According to r²SCAN, MgO$_4$SiV [Imma] has a theoretical band gap of 2.6 eV.

According to PBEsol, indium scandium nitride (InSc$_2$N$_3$) [I$\bar{4}$m2] (same cell size and shape as InGa$_2$N$_3$) has a theoretical band gap of 2.0 eV.

At the r²SCAN level, TlTiF5 [Imma] shows a theoretical band gap of 4.1 eV.

At the HSE06 level, rubidium niobium chloride (Rb$_2$NbCl$_6$) [I4/mmm] shows a theoretical band gap of 1.6 eV.

As measured, unstrained InP (zincblende, F-43m) has a band gap of 1.42 eV (direct). At the PBE0@PBE level, indium phosphide (InP) (+2% (110) biaxial strain) shows a theoretical band gap of 1.6 eV.

When LiO (P63/mmc) at ambient pressure is measured, the optical gap is 3.0 eV (powder, 295 K, UV/Vis diffuse reflectance). At the GW (G₀W₀@PBE) level, Föppl-structure LiO (pressure: 6 GPa) shows a theoretical band gap of 5.4 eV.

According to r²SCAN, sodium vanadium selenide (NaV$_2$Se$_4$) [Pnnm] has a theoretical band gap of 0.3 eV.

Experiment gives Cu2ZnSiSe4 (wurtz-stannite, Pmn21) a band gap of 2.2 eV (indirect, E parallel to c, extrapolated to 0 K). According to HSE06, Cu2ZnSiSe4 [Pnma] has a theoretical band gap of 1.7 eV.

According to r2SCAN+rVV10, NiPdSi2 [P21/m] has a theoretical band gap of 0.0 eV.

Experimentally, GeSe (Pnma) has a band gap of 1.0 eV (single crystal, optical absorption). At the HSE06 level, GeSe [Pmmn] shows a theoretical band gap of 0.3 eV.

According to r²SCAN, ScPtSi [I41md] has a theoretical band gap of 0.0 eV.

According to PBEsol, B$_4$F$_{16}$Li$_3$Na [P2/m] has a theoretical band gap of 8.3 eV.

At the HSE06@PBE level, CdSnO2 [P4/nmm] shows a theoretical band gap of 1.4 eV.

According to r²SCAN, manganese beryllium boride (Mn$_4$BeB$_4$) [Immm] has a theoretical band gap of 0.0 eV.

In experiments on As2O3 (monoclinic, P21/c), the band gap is 4.0 eV. At the r2SCAN+D4 level, As$_2$O$_3$ [Pnma] shows a theoretical band gap of 3.1 eV.

At the r2SCAN+rVV10 level, hafnium tungsten oxide (HfWO$_4$) [Cmmm] shows a theoretical band gap of 0.0 eV.

According to DD-RSH-CAM with spin-orbit coupling, InO$_4$Sb [Cmmm] has a theoretical band gap of 3.9 eV.

According to revTPSS, IrCo3 [P-6m2] (+1% biaxial strain in the (0001) plane) has a theoretical band gap of 0.0 eV.

According to GW (G₀W₀@PBE), scandium aluminum nitride (ScAlN$_2$) [P$\bar{4}$m2] (-0.8% (001) biaxial strain) has a theoretical band gap of 3.2 eV.

Measurements on O3W (P21/c) find a band gap of 2.6 eV (n-type). At the PBEsol level, monoclinic O$_3$W [P2$_1$/c] (+2.4% (100) biaxial strain) (remark: doubtful) shows a theoretical band gap of 1.4 eV.

According to HSE06, BeLiPSi$_2$ [P3m1] has a theoretical band gap of 1.3 eV.

According to r2SCAN+rVV10, potassium manganese phosphide (KMnP) [P4/nmm] has a theoretical band gap of 1.2 eV.

At the r²SCAN level, B$_3$Co$_4$P [P2$_1$/m] shows a theoretical band gap of 0.0 eV.

Experimentally, Mg3As2 (cubic, Ia-3) has a band gap of 2.6 eV. At the HSEsol level, magnesium arsenide (Mg$_3$As$_2$) [C2/m] shows a theoretical band gap of 1.5 eV.

At the HSE06 level, cesium palladium platinum selenide (CsPdPtSe$_3$) [C2/m] shows a theoretical band gap of 1.0 eV.

According to PBEsol, LaYAl2S6 [R32] (-2.4% biaxial strain in the (0001) plane) has a theoretical band gap of 1.4 eV.

In the lab, unstrained SZn (sphalerite, F-43m) shows a band gap of 3.7 eV (0 K). According to PBEsol, zinc-blende SZn [F$\bar{4}$3m] (shear strain of +4.5% between the [001] and [110] directions) has a theoretical band gap of 1.9 eV.

Experimentally, unstrained C2La (tI6 (CaC2 type), I4/mmm) has a band gap of 0 eV (a metal, no gap). According to PBEsol, alpha-C$_2$La (+2.4% (001) biaxial strain) has a theoretical band gap of 0.0 eV.

Experiment gives Br2Pb (Pnma) an optical gap of 3.93 eV (8 K, two-photon excitation spectroscopy). According to rev-vdW-DF2, cotunnite-type Br$_2$Pb [Pnma] has a theoretical band gap of 3.0 eV.

According to r²SCAN, K3RuO3 [Cmcm] has a theoretical band gap of 1.0 eV.

According to HSE06, LaP$_6$Si$_2$ [Cmc2$_1$] has a theoretical band gap of 1.4 eV.

At the r2SCAN+rVV10 level, magnesium zinc beryllium telluride (MgZn$_2$BeTe$_4$) [Pc] shows a theoretical band gap of 2.4 eV.